RbMnMo2O8 (No. 12); r2SCAN+U; separation of the two highest valence bands in the VBM spin channel: 0.71 eV
δ-VN; BEEF-vdW; bulk modulus B_0: 270 GPa; vs experimental value: VN (Fm-3m): bulk modulus 268 GPa (single crystal, film, Voigt-Reuss-Hill average of measured single-crystal elastic constants)
Ni2V2Se3S3 (No. 6); r²SCAN; volume: 16.7 A^3/atom
C15H19NO3S (No. 2); r2SCAN+rVV10; abs(C_Q) for S: 44.2 MHz; highest S NQR frequency: 23.5 MHz
SrPd4Sn6 (I-42m); r²SCAN; principal EFG component V_zz at the Sr site: 6.90 ×10²¹ V/m²; Sr quadrupolar asymmetry parameter η_Q: 0.00; abs(C_Q) for Sr: 50.9 MHz; highest Sr NQR frequency: 8.48 MHz; principal EFG component V_zz at the Pd site: -1.70 ×10²¹ V/m²; Pd quadrupolar asymmetry parameter η_Q: 0.21
Sr2PdCuGa4 (No. 38); r²SCAN; principal EFG component V_zz at the Pd site: 6.16 ×10²¹ V/m²; Pd quadrupolar asymmetry parameter η_Q: 0.21; abs(C_Q) for Pd: 98.2 MHz; highest Pd NQR frequency: 29.2 MHz; principal EFG component V_zz at the Cu site: -2.21 ×10²¹ V/m²; Cu quadrupolar asymmetry parameter η_Q: 0.86
Pb5SnS6 (C2/m); WC; volume: 25.9 A^3/atom
BiSnTaO6 (No. 163); r²SCAN; electron effective mass m_n* (density of states): 0.50 m₀; CB effective density of states at room temperature: 8.9e+18 cm⁻³; energy offset of the second conduction band from the first: 0.50 eV; hole mass: 0.61 m₀; valence band DOS mass: 0.59 m₀; effective density of states in the valence band at room temperature: 1.1e+19 cm⁻³
scandium monosilicide/zinc sulfide (001) contact; r²SCAN; interface energy E_int: -0.95 J/m²
CaLuHfO3N (Pnma); an estimate of Ce³⁺'s light (PBEsol ΔSCF and a learned potential's force constants); estimated Ce³⁺ Stokes shift: 0.26 eV; est. emission FWHM per band (Ce³⁺ doublet, 300 K): 210 meV
SrLaCuZnSi2 (No. 156); r²SCAN; volumetric mass density: 5.04 g/cm³; decomposition energy (negative if stable): 7 meV per atom; E_coh per atom: 3.99 eV atom⁻¹; electronic DOS g(E_F): 0.41 per eV per atom
La2Cu3Ga4Sn (No. 115); r²SCAN; Fermi-level DOS projected onto La 5d orbitals (per eV per La atom): 0.67; Fermi-level DOS projected onto La 4f orbitals (per eV per La atom): 0.080; Fermi-level DOS projected onto Cu 3d orbitals (per eV per Cu atom): 0.11; Fermi-level DOS projected onto Ga 4s orbitals (per eV per Ga atom): 0.034; Fermi-level DOS projected onto Ga 4p orbitals (per eV per Ga atom): 0.31; Fermi-level DOS projected onto Sn 5s orbitals (per eV per Sn atom): 0.027
MgHgS2 (No. 8); r²SCAN (remark: signs depend on the cell's orientation); piezoelectric coefficient d11: -8.1 pC/N; piezoelectric coefficient d12: 5.0 pC/N; piezoelectric coefficient d13: 3.7 pC/N; piezoelectric coefficient d15: -9.0 pC/N; piezoelectric coefficient d24: 14.0 pC/N; piezoelectric coefficient d26: 8.7 pC/N
In2B2PAs3 (No. 8), V_As^{0} (next to 2 B), 32-atom host supercell, chemical potentials taken from the elemental phases; LDA (remark: doubtful: it includes the strain energy of another functional's geometry); formation energy E_f: 0.96 eV
VMn4Ru (No. 5); r²SCAN; fractional change in magnetic moment per fractional change in volume: 1.41; bulk modulus of elasticity: 98.8 GPa
Ba4RhO6 (No. 167), (10-11) face, Ba termination above 2 O, from the bulk band edges; HSE; surface ionization potential: 4.10 eV